compound, source, conventional cell volume [Å³]
"FeYb2S4 (spinel, Fd-3m, 56 atoms per cell)", experimental, 1274
"Sr5Sb3 (Pnma, Z = 4, 130 K, diffraction)", experimental, 1162
"Fe2CdO4 (spinel, Fd-3m, Z = 8)", experimental, 669.5
"LaBe13 (NaZn13 type, Fm-3c, 112 atoms per cell)", experimental, 1138
"MoC4O4F6 (P-1, 30 atoms per cell, 173 K, diffraction)", experimental, 403.1
"Cs2MnNiF6 (alloy, R-3m, hexagonal axes, Z = 6, diffraction)", experimental, 1001
"CuIr2S4 (I41/amd, 28 atoms per cell, 10 K, diffraction)", experimental, 472.4
"CuGeO3 (orthorhombic, paramagnetic undimerized, Pmma, Z = 2, 295 K, Pbmm setting, X-ray and neutron powder diffraction)", experimental, 119.4
"CaMnSb2 (orthorhombic, SrMnSb2-type, Pnma, Z = 4, single crystal)", experimental, 415.1
"K4I2O9 (P63/mmc, 30 atoms per cell, diffraction)", experimental, 513
"ThAl2 (C32, P6/mmm, Z = 1)", experimental, 70.35
"SbICl8 (P41, 40 atoms per cell, diffraction)", experimental, 1179
"KFeCl3 (Pnma, Z = 4, diffraction)", experimental, 474
"LiSiBO4 (I-4, Z = 2, single crystal, single-crystal diffraction)", experimental, 130
"Na2LiBe2F7 (P-421m, 24 atoms per cell, diffraction)", experimental, 279.1
"AgI (zincblende (B3), F-43m, 8 atoms per cell)", experimental, 273.4
"K3P4H5O14 (C2/c, 104 atoms per cell, diffraction)", experimental, 1317
"Ce5Ga3 (I4/mcm, 32 atoms per cell, diffraction)", experimental, 862.1
"RbLi2Ga2B3O9 (P2/c, Z = 2, 296 K, diffraction)", experimental, 397.4
"Sb2Te3 (R-3m, hexagonal axes, 15 atoms per cell, single crystal, approximate, hexagonal cell)", experimental, 480
"Ce2Pt2Pb (P4/mbm, 10 atoms per cell, Guinier X-ray powder diffraction)", experimental, 240.9
"BiRh (P63/mmc, 4 atoms per cell, diffraction)", experimental, 82.2
"H5NF2 (Pmna, Z = 4, diffraction)", experimental, 251.9
"Co (α, hcp, P63/mmc, 2 atoms per cell, phase stable below 450 C)", experimental, 21.92